Calculated properties

Bi6MnTe10 (R-3m), at 300 K / r2SCAN+rVV10 / frequency ω at which the normalized cumulative κ$_{L}$ reaches 50% 31 1/cm / frequency ω at which the normalized cumulative κ$_{L}$ reaches 90% 83 1/cm
Rb2CuCl4 (Cmce) / MS2 / unit-cell edge length a 15.565 angstrom / lattice parameter b 7.177 angstrom / cell parameter along the c axis 7.176 angstrom [experiment: a = 15.534, b = 7.197, c = 7.187 Å (diffraction, on the paper's own axes)]
CsRbBi2S4 (C2), +1.2% shear strain between [100] and [010] / PBEsol / calculated E$_{g}$ (direct) 1.870 eV
hexagonal CaZn$_{2}$Ga$_{3}$ (#191) / PET-MAD-S 1.6 (machine-learned potential) / lowest zone-center optical phonon frequency (negative if imaginary) 30.85 1/cm
NaLiSe (F-43m) / B3PW91 / atomic volume 22.7 Å³ per atom
trigonal Rb$_{3}$NaW$_{2}$O$_{8}$ (#164) / r2SCAN / ⟨q$_{Bader}$⟩(Rb) 0.88 e / ⟨q$_{Bader}$⟩(Na) 0.90 e / ⟨q$_{Bader}$⟩(W) 2.87 e / ⟨q$_{Bader}$⟩(O) -1.16 e
NiSn(SO4)2 (C2/m) / r2SCAN+U / G 33.8 GPa / Young modulus 86.3 GPa / Poisson's coefficient ν 0.28 / crystal density 4.00 g/cm³ / K 56.2 GPa / universal elastic anisotropy (A$_{U}$) 0.85
Cs3Br2I (P-3m1) / WC (remark: without LO-TO splitting) / highest optical phonon frequency at Γ 89 1/cm